Simulation summary

PdSnS (Pca21), at 600 K
functional: r²SCAN
a-axis lattice thermal conductivity: 5.4 W/(m·K)
lattice thermal conductivity along the b axis: 4.7 W/(m·K)
lattice thermal conductivity along the c axis: 6.4 W/(m·K)

C14H10CoN8O2 (C2/m, #12)
functional: r2SCAN+rVV10
mean atomic volume: 11.1 Å³/atom
lab value: volume 11.43 Å³/atom (293 K, diffraction)

Zn2P2S6 (C2/m, #12), Cl substitutional on S, crystallographic position 8j, x/a = 0.25, y/b = 0.33, z/c = 0.25
functional: r2SCAN+rVV10 with HSE06 band edges
transition level (-/+) above E_v: 1.67 eV
transition level (-/+) below E_c: 1.51 eV

tungsten-hafnium-nickel glass (51 at.% W, 39 at.% Hf and 10 at.% Ni)
functional: r²SCAN
remark: a learned potential made the glass; some cells are partly ordered
density: 15.7 g/cm^3